Formula & Space group & Method & E$_{em}$(Mn²⁺) [eV] \\
\hline
K2MgF4 & I4/mmm & a hybrid's calculation of manganese's light (HSE06 ΔSCF on r2SCAN+U's structure, scaled to measurement) & 2.038 \\
Mg$_{3}$Si$_{4}$O$_{10}$F$_{2}$ & P$\bar{1}$ & a hybrid's calculation of manganese's light (HSE06 ΔSCF on r2SCAN+U's structure, scaled to measurement) & 1.682 \\
CaBiZnO₂(AsO₄) & #62 & a hybrid's calculation of manganese's light (HSE06 ΔSCF on r2SCAN+U's structure, scaled to measurement) & 1.55 \\
Sr$_{2}$CaF$_{6}$ & I4/mmm & a hybrid's calculation of manganese's light (HSE06 ΔSCF on r2SCAN+U's structure, scaled to measurement) & 2.42 \\
CaLu2O4 & Fd-3m & a hybrid's calculation of manganese's light (HSE06 ΔSCF on r2SCAN+U's structure, scaled to measurement) & 2.53 \\
Sr$_{4}$CaO$_{5}$ & I4/m & a hybrid's calculation of manganese's light (HSE06 ΔSCF on r2SCAN+U's structure, scaled to measurement) & 1.946 \\
SrCaF$_{4}$ & P4/mmm & a hybrid's calculation of manganese's light (HSE06 ΔSCF on r2SCAN+U's structure, scaled to measurement) & 2.4 \\
Ca$_{2}$Ge$_{3}$O$_{8}$ & C2/m & a hybrid's calculation of manganese's light (HSE06 ΔSCF on r2SCAN+U's structure, scaled to measurement) & 2.1 \\
ZnBeS$_{2}$ & R3m & a hybrid's calculation of manganese's light (HSE06 ΔSCF on r2SCAN+U's structure, scaled to measurement) & 1.954 \\
anhydrous zinc sulfate (ZnSO$_{4}$) & F$\bar{4}$3m & a hybrid's calculation of manganese's light (HSE06 ΔSCF on r2SCAN+U's structure, scaled to measurement) & 2.581 \\
Mg$_{2}$Ga$_{2}$Se$_{2}$S$_{3}$ & P$\bar{3}$m1 & a hybrid's calculation of manganese's light (HSE06 ΔSCF on r2SCAN+U's structure, scaled to measurement) & 1.671 \\